First-principles data

According to r²SCAN+rVV10, SrCa2SnTe4 (space group No. 10) has a calculated least direct gap of 2.04 eV and a calculated band gap with spin-orbit coupling of 1.89 eV. According to DFT-HSE06, δ′-strontium metasilicate has a calculated least direct gap of 6.53 eV and a calculated band gap with spin-orbit coupling of 6.51 eV. According to mBJ, lorandite (TlAsS2) (on the r2SCAN+rVV10 structure) has a calculated least direct gap of 2.15 eV. In experiments on TlAsS2 (P21/c), the band gap is 2.25 eV (lorandite, single crystal, polarized optical spectroscopy). According to DFT-HSE06, Ba3SrTa2O9 (space group No. 194) has a calculated least direct gap of 5.55 eV, a density of 6.69 g/cm³ and an energy above competing phases of 18 meV/atom. According to DFT-HSE06, Rb2Cu(SO4)2·6H2O (space group P21/c) has a calculated least direct gap of 4.55 eV. At the DFT-HSE06 level, KTi2Se4 (space group No. 10) shows a calculated least direct gap of 0.51 eV. According to DFT-HSE06, vanadium monosulfide (space group No. 194) has a calculated least direct gap of 2.76 eV. At the DFT-HSE06 level, Rb2TlZrOF5 (space group I4mm) shows a calculated least direct gap of 5.32 eV, a calculated band gap with spin-orbit coupling of 5.06 eV and a calculated least direct gap with spin-orbit coupling of 5.08 eV. At the DFT-HSE06 level, distorted antiperovskite Ca3AsN shows a calculated least direct gap of 1.70 eV and a calculated band gap with spin-orbit coupling of 1.68 eV. According to DFT-HSE06, C12H12CuN4O4 (space group No. 15) has a calculated least direct gap of 3.09 eV. At the DFT-HSE06 level, C6H8Cl2F3N3 (space group No. 63) shows a calculated least direct gap of 3.61 eV and a calculated band gap with spin-orbit coupling of 3.61 eV. According to DFT-HSE06, Ag2CdSnTe4 (space group No. 121) has a calculated least direct gap of 0.58 eV and a calculated band gap with spin-orbit coupling of 0.33 eV. According to r²SCAN+U, BaSrMnO4 (space group No. 107) has a calculated least direct gap of 0.91 eV. At the DFT-HSE06 level, barium ditelluride (space group No. 140) shows a calculated least direct gap of 1.95 eV, a calculated band gap with spin-orbit coupling of 1.06 eV and a calculated least direct gap with spin-orbit coupling of 1.86 eV. According to DFT-HSE06, La2MnCrO6 (space group No. 14) has a calculated least direct gap of 2.52 eV. According to DFT-HSE06, Ca3SbTe (space group No. 64) has a calculated least direct gap of 0.72 eV, a calculated band gap with spin-orbit coupling of 0.55 eV and a calculated least direct gap with spin-orbit coupling of 0.72 eV. According to DFT-HSE06, iron(II,III) oxide (space group No. 148) has a calculated least direct gap of 2.42 eV, a density of 3.97 g/cm³ and an energy above competing phases of 38 meV/atom. As measured, Fe3O4 (Fd-3m) has a density of 5.2 g/cm³ (293 K). According to DFT-HSE06, BaMnGeS4 (space group Fdd2) has a calculated least direct gap of 3.19 eV. At the DFT-HSE06 level, BiCdO2I (space group No. 11) shows a calculated least direct gap of 3.43 eV, a calculated band gap with spin-orbit coupling of 2.83 eV and a calculated least direct gap with spin-orbit coupling of 3.02 eV. In experiments on BiCdO2I (alloy, I4/mmm), the band gap is 2.52 eV (nanostructure, optical absorption edge). At the DFT-HSE06 level, CuFeI4 (space group I-4) shows a calculated least direct gap of 1.87 eV and a calculated band gap with spin-orbit coupling of 1.59 eV. According to DFT-r2SCAN, lithium niobate (space group No. 12) has a calculated least direct gap of 4.19 eV. Measurements on LiNbO3 (R3c) find a smallest direct gap of 3.9 eV (single crystal, 298 K, direct transition). According to DFT-HSE06, Rb3ScU2Se6 (space group No. 12) has a calculated least direct gap of 0.90 eV. At the DFT-HSE06 level, SiH2S (space group Pmmn) shows a calculated least direct gap of 4.72 eV and a calculated band gap with spin-orbit coupling of 4.34 eV. According to HSEsol, Li3TaSe4 (space group No. 217) has a calculated least direct gap of 2.01 eV, a calculated band gap with spin-orbit coupling of 1.84 eV, a density of 5.61 g/cm³ and an energy above competing phases of 7 meV/atom.